Computed values

r2SCAN+U run on K2MnP2O7 (Pmmn) finished: maximum local moment m_max = 4.13 μB, net magnetization = 0.00 T, E(lowest non-FM order) − E(FM) = -5 meV per magnetic atom
r²SCAN run on BaLaMnO4 (barium lanthanum manganese oxide) (I4mm) finished: maximum local moment m_max = 3.06 μB, net magnetization = 0.00 T, E(lowest non-FM order) − E(FM) = -12 meV per magnetic atom
r²SCAN run on KZnCrO3 (potassium zinc chromium oxide) (R3m) (remark: the magnetic order is undecided) finished: maximum local moment m_max = 2.50 μB, net magnetization = 0.00 T, E(lowest non-FM order) − E(FM) = 0.0 meV per magnetic atom
r2SCAN+U run on MnFeO3 (manganese iron oxide) (Cc) finished: maximum local moment m_max = 3.87 μB, net magnetization = 0.00 T, E(lowest non-FM order) − E(FM) = -136 meV per magnetic atom
GGA-PBEsol run on Ti2FeRuB2 (titanium iron ruthenium boride) (Pmn2_1) finished: maximum local moment m_max = 0.91 μB, net magnetization = 0.00 T, abs((N_↑ − N_↓)/(N_↑ + N_↓)) at EF = 0.0 %, E(lowest non-FM order) − E(FM) = -7 meV per magnetic atom
r2SCAN+U+rVV10 run on Ra2CrWO6 (radium chromium tungsten oxide) (I4/mmm) finished: maximum local moment m_max = 3.09 μB, net magnetization = 0.00 T
r2SCAN+U run on LiCrVF6 (lithium chromium vanadium fluoride) (P-31c) finished: maximum local moment m_max = 2.52 μB, net magnetization = 0.73 T, E(lowest non-FM order) − E(FM) = 7 meV per magnetic atom
r2SCAN+rVV10 run on Cs4FeS5 (cesium iron sulfide) (Cmmm) finished: maximum local moment m_max = 3.24 μB, net magnetization = 0.00 T, E(lowest non-FM order) − E(FM) = -575 meV per magnetic atom
r²SCAN run on K2Cu3ScO6 (potassium copper scandium oxide) (R-3m) finished: maximum local moment m_max = 0.56 μB, net magnetization = 0.00 T, E(lowest non-FM order) − E(FM) = -1 meV per magnetic atom
r²SCAN run on Eu3Hg2 intermetallic (P4/mbm) finished: maximum local moment m_max = 7.13 μB, net magnetization = 1.66 T, abs((N_↑ − N_↓)/(N_↑ + N_↓)) at EF = 43 %, E(lowest non-FM order) − E(FM) = 15 meV per magnetic atom
r²SCAN run on Sr2MnMoO6 (R-3) finished: maximum local moment m_max = 4.01 μB, net magnetization = 0.00 T, E(lowest non-FM order) − E(FM) = -38 meV per magnetic atom [experimental value: Sr2MnMoO6 (P21/c): ordered moment = 4.17 μB (for Mn, 1.8 K, neutron powder diffraction)]
r²SCAN run on Ce3V2N6 (I4/mmm) finished: maximum local moment m_max = 0.64 μB, net magnetization = 0.00 T, abs((N_↑ − N_↓)/(N_↑ + N_↓)) at EF = 0.0 %
r2SCAN+U+rVV10 run on MnNaGe2O6 (C2/c) finished: maximum local moment m_max = 3.36 μB, net magnetization = 0.41 T, E(lowest non-FM order) − E(FM) = 2.4 meV per magnetic atom [experimental value: ordered moment = 1.92 μB (for Mn, 3 K, neutron powder diffraction)]
r²SCAN run on Fe2CuNaTe3S (Cm) finished: maximum local moment m_max = 3.28 μB, net magnetization = 0.00 T, E(lowest non-FM order) − E(FM) = -339 meV per magnetic atom
r2SCAN+rVV10 run on TlMnCrO4 (thallium manganese chromium oxide) (P1) (remark: the magnetic order is undecided) finished: maximum local moment m_max = 2.58 μB, net magnetization = 0.23 T, E(lowest non-FM order) − E(FM) = -18 meV per magnetic atom
r²SCAN run on ZrMn2Pt3Sb3 (zirconium manganese platinum antimonide) (C222) finished: maximum local moment m_max = 4.28 μB, net magnetization = 0.56 T, abs((N_↑ − N_↓)/(N_↑ + N_↓)) at EF = 100 %, E(lowest non-FM order) − E(FM) = 28.6 meV per magnetic atom
r²SCAN run on Eu2BiO2 (europium bismuth oxide) (I4/mmm) finished: maximum local moment m_max = 6.15 μB, net magnetization = 1.29 T, abs((N_↑ − N_↓)/(N_↑ + N_↓)) at EF = 89 %, E(lowest non-FM order) − E(FM) = 0.0 meV per magnetic atom
GGA-PBE run on CuMn2SnSe4 (copper manganese tin selenide) (I-42m) finished: maximum local moment m_max = 3.94 μB, net magnetization = 0.00 T, abs((N_↑ − N_↓)/(N_↑ + N_↓)) at EF = 0.0 %, E(lowest non-FM order) − E(FM) = -50 meV per magnetic atom
r²SCAN run on CaSmCuCoO6 (Cm) (remark: 4f moments left out) finished: maximum local moment m_max = 0.92 μB, net magnetization = 0.00 T, E(lowest non-FM order) − E(FM) = -4 meV per magnetic atom
r²SCAN run on K4CrSe2Cl3 (R-3m) (remark: the magnetic order is undecided) finished: maximum local moment m_max = 3.16 μB, net magnetization = 0.13 T, E(lowest non-FM order) − E(FM) = 0.0 meV per magnetic atom
r2SCAN+U run on LiUOsO6 (lithium uranium osmium oxide) (P-31c) finished: maximum local moment m_max = 1.22 μB, net magnetization = 0.00 T, E(lowest non-FM order) − E(FM) = -16.9 meV per magnetic atom
r²SCAN run on CrTiO4 (I41md) finished: maximum local moment m_max = 1.78 μB, net magnetization = 0.39 T, abs((N_↑ − N_↓)/(N_↑ + N_↓)) at EF = 100 %, E(lowest non-FM order) − E(FM) = 18 meV per magnetic atom
r²SCAN run on Ba2CrS4 (Cmcm) finished: maximum local moment m_max = 1.77 μB, net magnetization = 0.11 T, E(lowest non-FM order) − E(FM) = 0.0 meV per magnetic atom
r²SCAN run on Cs2KMnO4 (cesium potassium manganese oxide) (P2_1/m) finished: maximum local moment m_max = 1.45 μB, net magnetization = 0.00 T, E(lowest non-FM order) − E(FM) = -1 meV per magnetic atom
r2SCAN+U+rVV10 run on Mn2RuBr7 (manganese ruthenium bromide) (P2/c) finished: maximum local moment m_max = 4.55 μB
r²SCAN run on MnCuSbSe4 (P222) finished: maximum local moment m_max = 4.21 μB, net magnetization = 0.00 T, abs((N_↑ − N_↓)/(N_↑ + N_↓)) at EF = 0.0 %, E(lowest non-FM order) − E(FM) = -19 meV per magnetic atom
r2SCAN+rVV10 run on Os3C5O5Br7 (P1) (remark: the magnetic order is undecided) finished: maximum local moment m_max = 0.38 μB, net magnetization = 0.00 T, E(lowest non-FM order) − E(FM) = 0.0 meV per magnetic atom
r2SCAN+U+rVV10 run on LiVCl3 (P6322) finished: maximum local moment m_max = 2.43 μB, net magnetization = 0.00 T, E(lowest non-FM order) − E(FM) = -134 meV per magnetic atom
r²SCAN run on CaMnGe (P4/nmm) finished: maximum local moment m_max = 3.91 μB, net magnetization = 0.00 T, E(lowest non-FM order) − E(FM) = -321.7 meV per magnetic atom [experimental value: ordered moment = 3.8 μB (powder, for Mn, neutron diffraction)]
r2SCAN+U run on Na11Ni4Te3O19 (P1) (remark: the magnetic order is undecided) finished: maximum local moment m_max = 1.69 μB, net magnetization = 0.03 T, E(lowest non-FM order) − E(FM) = -2 meV per magnetic atom
r²SCAN run on YCo5 (P6/mmm) finished: maximum local moment m_max = 1.86 μB, net magnetization = 1.12 T, abs((N_↑ − N_↓)/(N_↑ + N_↓)) at EF = 79 %, E(lowest non-FM order) − E(FM) = 72 meV per magnetic atom [experimental value: ordered moment = 1.74 μB (CaCu5 type, for Co, neutron diffraction), saturation magnetisation = 1.11 T (298 K)]
r²SCAN run on KVBr3 (Pnma) finished: maximum local moment m_max = 2.51 μB, net magnetization = 0.00 T, E(lowest non-FM order) − E(FM) = -91 meV per magnetic atom